First-principles data

DFT-r2SCAN run on Ni5ZrB2 (space group Immm, orthorhombic) finished: resistivity times mean free path along worst axis = 22.1 ×10⁻¹⁶ Ω m²
DFT-HSE06 run on MgCu2Zn10 (space group P-1), neutral Cu vacancy, 26-atom cell finished: density of states within about 0.4 eV of the Fermi level = 0.260 states/eV per atom
DFT-HSE06 run on (101)-oriented BeMgTe2 surface (space group I-42d, tetragonal), outermost layer half a plane of Te, subsurface Be, from the bulk band edges finished: surface ionization energy = 6.60 eV
r2SCAN+rVV10 run on rhombohedral Bi4Se3 (0001) on tetragonal SnO2 (101) finished: shortest distance across = 2.63 Å, interface dipole = -1.49 eV
PBE0 run on wurtzite aluminum nitride, complex of a silicon dopant on an aluminum site and a vacancy on the aluminum sublattice finished: transition level above valence band (+2/+1) = 0.62 eV, transition level above valence band (+1/0) = 1.72 eV, transition level above valence band (0/-1) = 2.41 eV, transition level above valence band (-1/-2) = 2.79 eV
r2SCAN+rVV10 run on CaHPO4·2H2O (space group Cc, monoclinic) finished: elastic constant (C44) = 19.7 GPa, elastic constant (C55) = 29.1 GPa, elastic constant (C66) = 13.4 GPa, elastic constant (C15) = -3.7 GPa, elastic constant (C25) = -2.4 GPa, elastic constant (C35) = -7.8 GPa
DFT-r2SCAN run on Li6WN4 (lithium nitridotungstate) (space group P42/nmc, tetragonal) finished: band edge's slope at 300 K (valence edge at a fixed lattice) = 0.17 meV/K, band edge's zero point shift (valence edge at a fixed lattice) = 185 meV, band edge's shift at 300 K (valence edge at a fixed lattice) = 207 meV
rVV10 run on alpha-triniobium octabromide, isolated sheet, 2 layers finished: cleavage energy = 0.36 J/m2
DFT-HSE06 run on BP (boron phosphide) (space group R3m, rhombohedral) finished: theoretical least direct gap = 3.87 eV, density = 3.00 g/cm³, energy above competing phases = 7 meV/atom [observed: BP (F-43m): smallest direct gap 4.25 eV (film, photo- and electroreflectance); BP (sphalerite, F-43m): density 2.97 g/cm³ (theoretical (X-ray) density)]
DFT-PBEsol run on Lu8O8H3F5 (space group R3m, rhombohedral) finished: formation energy = -3.25 eV/atom
DFT-r2SCAN run on CoCrV3B4 (space group Cm, monoclinic) finished: bulk modulus = 296 GPa
r2SCAN+rVV10 run on Co2Hf5Te2 (space group Cmcm, orthorhombic) finished: magnetic moment = 0.00 μB/atom
r2SCAN with HSE06 band edges run on double perovskite barium magnesium tungstate (space group Fm-3m, cubic), vacancy on the barium sublattice (remark: further charges may be stable) finished: unpaired electrons (charge +2) = 0.00, unpaired electrons (charge -1) = 1, unpaired electrons (charge -2) = 0.00
DFT-r2SCAN run on YSc3Fe8 (space group R3m) finished: magnetisation = 0.89 T, spin polarisation at Fermi level = -53 %
DFT-r2SCAN run on CdIn2GeN4 (space group I-4) finished: formation energy = -0.06 eV/atom
DFT-r2SCAN run on ZnZr7 (space group Fm-3m, cubic) finished: states at the Fermi level = 1.59 per eV per atom